Simulation summary

TlP5 (Pmc21); DFT-HSE06; calculated minimum direct band gap: 1.88 eV; calculated electronic band gap Eg with SOC included: 1.68 eV
Pb6HgS6Se (R3m); DFT (LDA); effective mass of electrons: 0.16 m₀
La5Bi3 (P63/mcm), (10-11) surface plane, terminated by half a layer of La over Bi; r2SCAN+rVV10; tensile surface stress τ averaged over in-plane directions: 0.8 N/m
Sr2ScRuO6 (C2/m); DFT-r2SCAN; crystal density: 5.48 g/cm3; E_hull (compound itself excluded from the hull): -70 meV atom⁻¹; E_coh: 5.87 eV per atom
Cs3K2OsO6 (C2/m), Mössbauer signal from 189Os nuclei; DFT-r2SCAN; osmium isomer shift δIS (rel. to Ir-189 source): -1.65 mm/s
Zr2TiPd4Sb4 (I-42m); r2SCAN + SOC (remark: The undoped crystal's own electrons and holes change the coefficient by 10 μV/K or more up to 10¹⁸ per cm³ at 600 K and up to 10¹⁹ at 900 K, and the second set's often at heavier doping and lower temperature too. Those values hang on the gap, and on giving electrons and holes the same relaxation time. HSE06 gives these bands a gap of 0.79 eV); intrinsic electron or hole concentration at room temperature: 1.5e+14 cm^-3; intrinsic electron or hole concentration at 600 K: 2.9e+17 cm^-3; intrinsic electron or hole concentration at 900 K: 5.4e+18 cm^-3
Mg3PtBi (P21/m); DFT-r2SCAN; calculated VBM–CBM gap: 0.00 eV
zirconium dodecaboride (Fm-3m); DFT-r2SCAN; highest phonon frequency ω_max: 1104 1/cm; phonon band centre: 639 1/cm; θD (from mean phonon frequency): 1225 K; widest phononic band gap: 54 1/cm; E_ZPE: 118.8 meV atom⁻¹; specific heat capacity at constant volume cV (T = 298 K): 0.740 kJ/(kg K) [measured: Debye temperature 280 K (UB12 type, polycrystal, resistivity)]
Ti3V2As3 (P63/mcm); DFT-r2SCAN; Drude plasma frequency: 2.54 eV; root-mean-square Fermi velocity: 2.41 ×10⁵ m/s; bulk resistivity × electron mean free path: 20.4 ×10⁻¹⁶ Ω m²; lowest free-carrier plasma energy: 2.15 eV; maximum plasma frequency: 3.17 eV; ρλ product along the best axis: 13.5 ×10⁻¹⁶ Ω m²
Ta4AuC2As (P-6m2), (11-20) surface plane, 8.1 Å thin film; PET-OMat-S (machine-learned potential); surface formation energy: 2.19 J m⁻²
IrZnGe2 (Cmcm); DFT-r2SCAN; modulus of rigidity (G): 58.5 GPa; Young's modulus E: 154 GPa; Poisson's ratio ν: 0.32; crystal density: 10.4 g/cm3; B: 142 GPa; A^U: 0.84
CaMg2Sb2O8 (P-3); DFT-r2SCAN; effective mass of electrons: 0.47 m₀
diindium pentatelluride (I4/m); r2SCAN+rVV10; incompressibility: 22 GPa
Na5Ca7Co4N12 (Pm); DFT-r2SCAN; incompressibility: 65 GPa
Li2PdSb (F-43m); DFT-r2SCAN; real dielectric function ε1(633 nm): -2.1; imaginary relative permittivity (2nk) at 633 nm: 1.0
MgGe (P4/mmm); DFT-r2SCAN; crystal density: 4.29 g/cm3; E_hull (compound itself excluded from the hull): 219 meV atom⁻¹; E_coh: 2.84 eV per atom; electronic density of states at the Fermi level N(EF): 0.34 per eV per atom
KYPuCl6 (P-31c); r2SCAN+rVV10; basal-plane hole effective mass: 50 m₀
K2AgSbO4 (I-4), -2% isotropic strain within the (001) plane; DFT-r2SCAN (remark: doubtful); average high-frequency dielectric constant: 3.305; direction-averaged n(0): 1.818
pentatantalum trisilicide (Fmmm), substitutional Co impurity at the Si site (CoSi) (site 1 of 3), sublattice concentration 1/12; AM05 (remark: doubtful: it includes the strain energy of another functional's geometry); substitution energy E_sub: 1.77 eV
thallium tetrachlorozincate (P21/m); DFT-HSE06; calculated minimum direct band gap: 4.60 eV; calculated electronic band gap Eg with SOC included: 4.24 eV; calculated smallest direct gap including spin–orbit coupling (SOC): 4.32 eV
TaOBr2Cl (C2/m), at a temperature of 300 K; r2SCAN+rVV10; median heat-carrier MFP: 8.3 nm; median vg of heat-carrying phonons: 4.0 km/s; κ-weighted median phonon relaxation time: 3.2 ps
TiGe2O6 (C2/c); DFT-r2SCAN; average volume per atom: 12.9 Å^3/atom
ordered Mo0.5W0.5O3 (Cmm2); r2SCAN+rVV10 (remark: doubtful); directional harmonic mean hole mass ⟨1/mh*⟩⁻¹: 1.659 m₀
Mg3Rh2 (P4/mbm); DFT-r2SCAN; width of the photon-energy range with hyperbolic dispersion: 0.00 eV; average interband contribution to Im(ε) in the 800–2500 nm range: 33
Sr4Se3S (R-3m); r2SCAN+rVV10; modulus of rigidity (G): 32.1 GPa; Young's modulus E: 78.8 GPa; Poisson's ratio ν: 0.23; crystal density: 4.35 g/cm3; B: 48.5 GPa; A^U: 0.65
Ba4MnSn3O12 (Im-3m), at a temperature of 300 K; r2SCAN+U; phononic part of the thermal conductivity: 6.1 W/m·K; lattice thermal conductivity κl in the absence of isotopic disorder: 6.5 W/m·K; κL at 100 nm grain size: 4.3 W/m·K; lattice component of thermal diffusivity: 2.4 mm²/s; constant-volume volumetric heat capacity ρc_v: 2.53 MJ/(m³ K); specific-heat-weighted anharmonic phonon linewidth in percent of frequency: 2.1
non-crystalline In2O3-SnO2-ZnO (32.1 mol% ZnO and 23.5 mol% In2O3, balance SnO2); r2SCAN+rVV10 (remark: a learned potential made the glass; this method failed its lab check; its conductivities tend to be low); Allen-Feldman thermal conductivity at room temperature: 0.792 W/m·K; α(300 K): 0.314 mm²/s
La2ScRhO6 (P21/c); DFT-r2SCAN; distance between the nearest rhodium and oxygen atoms: 2.05 Å; distance between the nearest scandium and oxygen atoms: 2.07 Å; distance between the nearest lanthanum and oxygen atoms: 2.41 Å
Sr2NiBr6 (P21/c); r2SCAN+U+rVV10; distance to the convex hull: 5 meV atom⁻¹; crystal density: 4.64 g/cm3
non-crystalline O71.43Ta28.57, substitutional Y impurity at the Ta site (YTa), averaged over sites; DFT-HSE06 (remark: this method failed its lab check; a learned potential made the glass); E(−1/0) - E_VBM: 2.39 eV; E_CBM - E(−1/0): 2.49 eV; E(−2/−1) - E_VBM: 1.31 eV; E_CBM - E(−2/−1): 3.58 eV; E(−2/0) - E_VBM: 1.85 eV; E_CBM - E(−2/0): 3.03 eV
InAl2NP2 (Imm2), neutral P vacancy (VP), supercell size: 30 atoms; r2SCAN+D3(BJ); calculated width of the largest electronic gap close to EF: 0.699 eV; calculated E_LUMO − E_HOMO: 0.318 eV
TbTaO4 (C2/c); DFT-r2SCAN (remark: 4f levels left out); calculated minimum direct band gap: 4.82 eV; calculated electronic band gap Eg with SOC included: 4.62 eV; calculated smallest direct gap including spin–orbit coupling (SOC): 4.78 eV [measured: band gap 4.0 eV (optical transmittance)]